Calculated properties

We ran r²SCAN on hP12-WB2 and found that its DOS(E_F) (with SOC) is 0.25 per eV per atom and its atomization energy per atom with SOC is 6.97 eV per atom. In experiments on PdAsS (P213), the volume is 17.56 Å³/atom (diffraction). When PdAsS in P213 is calculated with r²SCAN, the volume is 17.9 Å³ per atom. When NaInW2O8 in P2/c (at 300 K) is calculated with r²SCAN, the a-axis κ_ph within one 100 nm crystallite is 1.4 W/m·K, the κ_L ∥ b (within one 100 nm grain) is 2.1 W/m·K and the intragrain lattice thermal conductivity along c for a grain size of 100 nm is 4.3 W/m·K. We ran r²SCAN on Y2IrSe in R-3m and found that its average imaginary part of the interband relative permittivity (800–2500 nm) is 8.1. We ran r²SCAN+rVV10 on CH5PO3N2 in P-1 and found that its band gap pressure coefficient is -69.0 meV/GPa, its theoretical band gap volume deformation potential is 1.07 eV, its theoretical dE_g^dir/d ln V is 1.07 eV and its bulk modulus B is 15.5 GPa. When CuNb2Sb3 in P-4m2 (-0.75% uniaxial strain along [001]) is calculated with rev-vdW-DF2, the theoretical bandgap energy is 0.00 eV. We ran r²SCAN on Sr2LaNi9 in R-3m and found that its Sr magnetic moment is -0.04 μB and its La magnetic moment is -0.08 μB. We ran r²SCAN on LaIn3 in P63/mmc and found that its optical dielectric constant (real part, 633 nm) is -18 and its imaginary relative permittivity (2nk) at 633 nm is 23. When Y3Ir3Si2 in Pnma is calculated with r²SCAN, the ΔE_f is -1.11 eV per atom. We ran r²SCAN shifted to the HSE06 gap on KLu(CO3)2 in C2/c and found that its static refractive index n(0) is 1.65, its high-frequency dielectric constant is 2.73, its optical constant n at 589 nm is 1.67, its static electronic birefringence is 0.120, its refractive-index anisotropy at 589 nm is 0.125 and its Abbe's number is 63. When NaNbSe2 in P63/mmc is calculated with r²SCAN, the strongest infrared line wavenumber is 210 cm^-1, the intensity of the strongest infrared line is 165 km/mol, the total integrated IR intensity is 253 km/mol and the highest LO frequency of the IR-active modes is 310 cm^-1. When a two-dimensional crystal of MnS2O6F2 in P-3 (2 layers) is calculated with HSE06+D3(BJ), the surface ionization potential is 7.92 eV. When C6H9ClN4O5 in P-1 is calculated with r²SCAN+rVV10, the principal component of the electric field gradient at the chlorine site is -0.76 ×10²¹ V/m², the asymmetry parameter of the electric field gradient at Cl is 0.90, the Cl quadrupolar coupling magnitude is 1.50 MHz and the max. NQR freq. (Cl) is 0.845 MHz. When MoPt6Al in P4/mmm is calculated with r²SCAN, the Mo magnetic moment is 0.93 μB. When Mg2Cd2HgTe5 in R3m is calculated with TASK, the harmonic mean of the directional hole effective masses is 0.280 mₑ. When RbSrRhF6 in Imma is calculated with r²SCAN, the Sr quadrupolar coupling magnitude is 59.2 MHz, the max. NQR freq. (Sr) is 9.39 MHz, the principal component of the electric field gradient at the rhodium site is 12.0 ×10²¹ V/m² and the asymmetry parameter of the electric field gradient at Rh is 0.10.